In3AgBa2Ge4 [P-4m2] by r²SCAN → resistivity times mean free path along worst axis 104 ×10⁻¹⁶ Ω m²
BaPdCuGa [R3m] by GGA-PBEsol → elastic constant C13 26.81 GPa, elastic constant C33 84.44 GPa, elastic constant C44 10.78 GPa, Drude plasma energy (mean over directions) 5.200 eV, Drude plasma energy (in the basal plane) 6.061 eV, resistivity times mean free path, ρλ (mean over directions) 12.39 10⁻¹⁶ Ω m²
Sc2BiI2 [R-3m] by r2SCAN+D4 → bulk modulus 24 GPa
zircon-type ZrSiO4, chromium hopping between interstitial positions, charge state +3, unpaired electrons: 3 by HSE → migration barrier (along [0 0 1]) 1.35 eV
Zn8Pt2Co [Immm] by r²SCAN → states at the Fermi level 0.30 per eV per atom
tetragonal lead(II) oxide, [001] axis strained uniaxially by +3% by r2SCAN+rVV10 → lattice constant a 3.977 Å, density 9.118 g/cm³, mean distance to the nearest neighbour 2.320 Å, shortest distance from O to its first shell of neighbours 2.320 Å, longest distance from O to its first shell of neighbours 2.320 Å, mean transverse strain -0.345 % [experiment: unstrained PbO (P4/nmm): a = 3.967, c = 4.992 Å (2 K, diffraction); unstrained PbO (red, P4/nmm): density = 9.36 g/cm³ (298 K)]
AlIn2YSe6 [C2/c] by r2SCAN+rVV10 → energy above hull 77 meV/atom, cohesive energy 4.02 eV/atom, density 4.87 g/cm³
(110) ordered HgSe0.5Te0.5 surface [Pmn2_1], 12.0 Å thick film by HSE12s → calculated band gap 1.78 eV
B2 cobalt monosilicide, ε_biax = -1.5% in the (001) plane by r²SCAN (remark: doubtful) → mean in-plane stress, positive in tension -3.519 GPa
(100) Ag2Mg10Ba surface [Fmmm] by r²SCAN → work function 3.39 eV
CaGa2S4 [Fddd] by r2SCAN shifted to the HSE06 gap → refractive index at long wavelengths 2.27, electronic permittivity 5.15, refractive index at 589 nm 2.36, birefringence at long wavelengths 0.144, birefringence at 589 nm 0.165, Abbe number 21
CdAl4O7 [C2/c] by r²SCAN → elastic constant (C44) 62.1 GPa, elastic constant (C55) 50.4 GPa, elastic constant (C66) 34.7 GPa, elastic constant (C15) 13.0 GPa, elastic constant (C25) 5.3 GPa, elastic constant (C35) -26.4 GPa